First-principles data

Q: What does first-order quasi-harmonic phonons in HSE06 (with r²SCAN's k-mesh correction) give for MgGeO3 ilmenite?
A: The orientationally averaged CLTE at T = 300 K calculated with HSE06 is 7.3 10⁻⁶/K, the mean αL (HSE06, 300–1000 K) is 9.2 10⁻⁶/K, the HSE06-calculated mean Grüneisen constant at 300 K is 1.31, the thermal pressure coefficient γV at 300 K calculated with HSE06 is 3.94 MPa/K, the Reuss bound on the bulk modulus at 300 K calculated with the HSE06 hybrid functional is 177.8 GPa and the HSE06 isobaric heat capacity at 300 K is 89.0 J/(mol K).
Experiment gives MgGeO3 (R-3) a linear thermal expansion coefficient of 7.77 10⁻⁶/K (333 K, X-ray powder diffraction) and a bulk modulus of 195 GPa (ilmenite).

Q: What does DFT-r2SCAN give for TiNb2Au (space group P4/mmm, tetragonal)?
A: The energy above the hull (EAH) is 100 meV/atom, the atomisation energy per atom is 5.39 eV atom⁻¹, the density of states at the Fermi energy is 1.00 per eV per atom, the γ_band is 9.48 mJ/(mol K²), the mass density is 10.34 g/cc and the spin-orbit-corrected formation energy per atom is -0.179 eV atom⁻¹.

Q: What does PBEsol+DMFT give for Ti6HfAl (space group P-6m2) (+0.5% biaxial strain in the (0001) plane)?
A: The Sommerfeld coefficient γ is 21.848 mJ/(mol K²).

Q: What does DFT-r2SCAN give for Ca7Ni4Sn13 (space group P4/m)?
A: The energy above the hull (EAH) is 1 meV/atom, the atomisation energy per atom is 3.67 eV atom⁻¹, the density of states at the Fermi energy is 0.42 per eV per atom, the γ_band is 24.0 mJ/(mol K²), the mass density is 5.93 g/cc and the spin-orbit-corrected formation energy per atom is -0.522 eV atom⁻¹.

Q: What does r²SCAN+U, harmonic give for Ba3NiO4 (space group Pmmm)?
A: The r2SCAN+U top-to-bottom frequency ratio of the first phonon gap (1 if gapless) is 1, the r2SCAN+U ZPE is 42.1 meV/atom and the vibrational contribution to the entropy at T = 298 K from r2SCAN with a Hubbard U correction is 232.8 J/(mol K).

Task: estimate the r²SCAN+U result for Cr6O11 (space group P-1, triclinic).
Answer: energy above the hull (EAH) 12 meV/atom, density of states at the Fermi energy 0.28 per eV per atom, γ_band 11.1 mJ/(mol K²) and mass density 4.94 g/cc

Q: What does DFT-r2SCAN give for CaPdIn (space group Pnma)?
A: The energy above the hull (EAH) is 0.0 meV/atom, the atomisation energy per atom is 3.63 eV atom⁻¹, the density of states at the Fermi energy is 0.44 per eV per atom, the γ_band is 3.09 mJ/(mol K²) and the mass density is 6.39 g/cc.

Task: estimate the PBEsol+DMFT result for Ba2Ti13O22 (space group Cmce, orthorhombic).
Answer: Sommerfeld coefficient γ 66.23 mJ/(mol K²)

Task: estimate the PBEsol+DMFT result for the (110) surface of Ru2Pt2NiAl5 (space group P4/mmm) (4.3 Å film).
Answer: Sommerfeld coefficient γ 14.38 mJ/(mol K²)

Q: What does DFT-r2SCAN give for α-BaCaAlF7?
A: The S_vib(50 K) is 19 J/(mol K), the S_vib(100 K) is 65 J/(mol K), the S_vib(200 K) is 160 J/(mol K), the S_vib(298 K) is 236 J/(mol K), the S_vib(600 K) is 393 J/(mol K) and the S_vib(1000 K) is 517 J/(mol K).

Q: What does DFT-r2SCAN give for Sc2AsP (space group P4/mmm)?
A: The energy above the hull (EAH) is 11 meV/atom, the atomisation energy per atom is 5.21 eV atom⁻¹, the density of states at the Fermi energy is 0.11 per eV per atom, the γ_band is 1.04 mJ/(mol K²) and the mass density is 4.13 g/cc.

Task: estimate the r²SCAN, harmonic, at constant volume result for CrHf2N4 (space group P63/mmc, hexagonal).
Answer: Cv (r2SCAN, harmonic, T = 298 K) 132.3 J/(mol K)